DFT results

Crystal  Symmetry  System  Functional  Remark  Result  expt.
MoN (molybdenum nitride)  P6₃/mmc, #194  -1.5% biaxial strain in (11-20), no Poisson relaxation  HSE  -  computed bandgap energy 0.00 eV  unstrained MoN (P63mc): band gap 0 eV (a metal, no gap)
C₂H₁₀MoN₂O₁₀S₂  C2/c, #15  -  r²SCAN+U+rVV10  -  me* 12.00 m_0  -
amorphous In₀.₇₉Zn₀.₁₄Ga₀.₀₇O₁.₄₃  -  -  r²SCAN+rVV10  a learned potential made the glass  mass per unit volume 6.660 g/cc; modulus of elasticity 106.104 GPa; mean cation coordination number 5.382; average bond length 2.130 angstrom; energy of formation -1.767 eV per atom  -
Ba₃ScSb₂O₉  P-3m1, #164  -  r²SCAN  -  ρ × λ (worst axis) 226 ×10⁻¹⁶ Ω m²  -
La₂NiOsO₆ (lanthanum nickel osmium oxide)  R-3, #148  -  r²SCAN  -  average spin moment ms per Ni site including the moments it induces 1.82 Bohr magnetons; average spin moment ms per Os site including the moments it induces 1.81 Bohr magnetons  -
zinc-blende HgSe  F-43m  -2% biaxial strain in the (111) plane  HSE  -  computed bandgap energy 0.00 eV  unstrained HgSe (F-43m): band gap 0.0 eV (zero-gap material)
LaAgSb  P63/mmc  -  r²SCAN+rVV10  -  real part ε1 of the complex permittivity for 633 nm light 13; imaginary part of the relative permittivity at 633 nm 21  -
SrYAgS₃ (strontium yttrium silver sulfide)  Cmcm, #63  -  GGA-PBEsol  -  atomic volume 22.1 A^3/atom  -
HfBr₄ (hafnium bromide)  P2/c, #13  -  r²SCAN+rVV10  -  me* 3.00 m_0  -
Cr₂RhWO₈ (chromium rhodium tungsten oxide)  Cmmm, #65  -  HSE  -  maximum absolute local magnetic moment on Cr (atomic-sphere integration) 2.33 Bohr magnetons; maximum absolute local magnetic moment on Rh (atomic-sphere integration) 0.36 Bohr magnetons; maximum absolute local magnetic moment on O (atomic-sphere integration) 0.18 Bohr magnetons  -
HgIn2SnP4  I-42m  -  r²SCAN+rVV10  -  crystal density 5.52 g/cc; E_coh per atom 3.14 eV per atom  -
wattersite (Hg₅CrO₆)  -  -  r²SCAN+U  -  nearest-neighbour Cr–O distance 1.65 angstrom; nearest-neighbour Hg–O distance 2.04 angstrom  -
KLiSe (potassium lithium selenide)  P-6m2, #187  -  optPBE-vdW  -  atomic volume 26.4 A^3/atom  KLiSe (P4/nmm): volume 24.62 Å³/atom (diffraction)
intermetallic SrAuGa₂Al  Imm2, #44  -  r²SCAN  -  width of the energy range where the principal components of Re ε differ in sign 0.00 eV; ⟨ε2^inter⟩ (800–2500 nm) 21  -
intermetallic Ni₅Pt₆In  P2/m, #10  -  r²SCAN  -  ρ × λ (worst axis) 13.8 ×10⁻¹⁶ Ω m²; transport spin polarisation 64 %  -
LiRuF₆ (lithium ruthenium fluoride)  R-3, #148  -  r²SCAN  -  absolute value of eQV_zz/h at the ruthenium nucleus 4.40 MHz; maximum ruthenium nuclear quadrupole resonance (NQR) frequency 1.32 MHz; Vzz at the F nucleus 14.4 ×10²¹ V/m²; electric field gradient asymmetry η at the fluorine nucleus 0.05  -